With PBE0, we obtain for the vacancy–N complex (V(O)–N(O)) in hexagonal lanthanum oxide [#164] (remark: N_O–v_O(+6) has rearranged away from the named sites; N_O–v_O(+6) may not be converged; a level of N_O–v_O may be missing) a transition level above valence band (+6/+4) of 1.91 eV. With DFT (r2SCAN), we obtain for MgNi₂In₂ [#164] a states at the Fermi level of 0.42 per eV per atom. With DFT (PBEsol), we obtain for Rh₇Cd [#225] a density of 12.29 g/cm³, a mean distance to the nearest neighbour of 2.710 Å, a lattice constant a of 7.664 Å and a mean distance from the Cd site to its 12 nearest neighbours of 2.710 Å. Calculations on LaY₁₇Bi₆O₃₆ [#1] with r²SCANh yield a calculated band gap of 3.75 eV. Calculations on a two-dimensional crystal of tin diselenide [#166] (3 ML) with rVV10 yield a cleavage energy of 0.36 J/m2. Calculations on Sr₂Ca₃Rh₂ [#12] with DFT (r2SCAN) yield an elastic constant (C44) of 24.1 GPa, an elastic constant (C55) of 15.1 GPa, an elastic constant (C66) of 21.1 GPa, an elastic constant (C15) of -0.8 GPa, an elastic constant (C25) of -0.4 GPa and an elastic constant (C35) of 5.3 GPa. With DFT (r2SCAN), we obtain for Ti6Fe5Rh [Cmmm] a states at the Fermi level per eV per atom of its element (Ti 3d) of 0.29, a states at the Fermi level per eV per atom of its element (Fe 3d) of 0.45 and a states at the Fermi level per eV per atom of its element (Rh 4d) of 0.21. With DFT (r2SCAN), we obtain for Mo₂CoNi [#25] a mean spins within spheres (Co) of 1.27 μB. With DFT (r2SCAN), we obtain for CaY2InN [P4/mmm] a lattice constant a of 4.828 Å and a lattice constant c of 4.845 Å. Calculations on a self-localized hole in hexagonal yttrium oxide [#164] with DFT (r2SCAN) yield a trapping energy of 0.33 eV, a level above valence band of 1.31 eV, a distortion energy of 0.98 eV and a hopping barrier of 0.21 eV. With PET-OMat-S+D3(BJ) (machine-learned potential), we obtain for Al₄P₂AsSb [#38] (biaxially strained by +0.75% in the (001) plane) an energy relative to the unstrained cell of 0.827 meV/atom and a mean in-plane stress, positive in tension of 0.775 GPa. With DFT (r2SCAN), we obtain for AuCu3-type USn₃ a volume of 25.5 Å³/atom. As measured, USn3 (Pm-3m) has a volume of 24.38 Å³/atom (diffraction). Calculations on ScMgRuPd [#99] with DFT (r2SCAN) yield a states at the Fermi level of 0.45 per eV per atom. With DFT (r2SCAN), we obtain for Ba₄SrO₄ [#107] a volume of 23.3 Å³/atom. Calculations on SiO2-Al2O3-GeO2-ZrO2 glass (molar ratio 61.2:9.3:17.5:12) with r²SCAN+rVV10 (remark: a learned potential made the glass; this method failed its lab check; its conductivities tend to be low) yield a Allen-Feldman thermal conductivity at 300 K of 0.798 W/(m K) and a thermal diffusivity at 300 K of 0.415 mm²/s. With DFT (r2SCAN), we obtain for Y₆ZnIn₅ [#65] an electrons per atom (filled shells, Y 4d) of 2.2, a band centre from the Fermi level (filled shells, Y 4d) of -1.95 eV, an electrons per atom (filled shells, Zn 3d) of 10, a band centre from the Fermi level (filled shells, Zn 3d) of -7.30 eV, an electrons per atom (filled shells, In 5s) of 1.2 and a band centre from the Fermi level (filled shells, In 5s) of -5.93 eV. Calculations on Au5Ga4 [I4/m] with DFT (r2SCAN) yield an interband ε2 (3 eV) of 10 and an interband ε2 (5 eV) of 4.6. With DFT (r2SCAN), we obtain for chinleite-(Nd) (NaNd(SO₄)₂·H₂O) a hole mass (in the ab plane) of 8.1 m_e. With DFT (r2SCAN), we obtain for K3YSb2O6 [P-3m1] a calculated band gap of 3.22 eV. With DFT (r2SCAN), we obtain for calcium tellurate [#60] (600 K) a cubic forces at classical thermal displacements percent of harmonic of 19, a four phonon percent of heat carrying phonons scattering of 7 and a tunnelling percent of conductivity of 15. Calculations on Ba₈PdPt₄ [#8] with DFT (r2SCAN) yield a states at Fermi level with spin-orbit coupling of 0.53 per eV per atom. Calculations on LuScAsTe [#160] with hybrid DFT (HSE06) (remark: without LO-TO splitting) yield a top optical phonon of 249 cm-1. Calculations on SrGa₂Al₆ [#123] with DFT (r2SCAN) yield a wavelength (dip in reflectance) of 710 nm and a reflectance (dip in reflectance) of 71 %. With DFT (r2SCAN), we obtain for ScMg₄Ag₅ [#123] a field gradient Vzz (Sc) of -0.45 ×10²¹ V/m², a field gradient's asymmetry (Sc) of 0.00, a quadrupole coupling size (Sc) of 2.37 MHz and a highest NQR line (Sc) of 0.509 MHz.